DFT results

When CuInGa3 in P21/m is calculated with r²SCAN, the mean Bader basin volume (Cu) is 14.6 Å³, the mean Bader basin volume (In) is 22.0 Å³ and the mean Bader basin volume (Ga) is 17.4 Å³. We ran HSE on CsMgAuSe2 in P2/c and found that its theoretical smallest direct gap is 3.101 eV. We ran r²SCAN on DyAl intermetallic in Pbcm, #57 and found that its bulk modulus is 69 GPa. When a SnSb2Te4(0001)/La2GeI2(0001) junction is calculated with r2SCAN+rVV10, the work of separation is 0.24 J/m², the shortest distance across is 4.14 Å and the interface dipole is 0.15 eV. When Zn2As2O7 in C2/c, #15 is calculated with r²SCAN, the static dielectric constant is 8.8. We ran r²SCAN on Sc2ON in C2/c, #15 and found that its interband ε2 (0.5 eV) is 18, its interband ε2 (0.75 eV) is 14, its interband ε2 (1 eV) is 4.5, its interband ε2 (1.25 eV) is 2.0, its interband ε2 (1.5 eV) is 1.2 and its interband ε2 (2 eV) is 0.74. We ran r2SCAN+U+rVV10 shifted to the HSE06 gap on MnSn2I6 in P-31m and found that its theoretical onset above band gap is 0.32 eV, its onset of direct absorption at 10 per μm is 3.19 eV, its direct absorption at 589 nm is 0.00 per μm and its efficiency of an ideal solar cell 0.5 μm thick by direct absorption is 4.6 %. When delafossite CuPrO2 is calculated with r2SCANh, the volume is 17.6 Å³/atom. When it is measured, the volume is 17.34 Å³/atom (diffraction).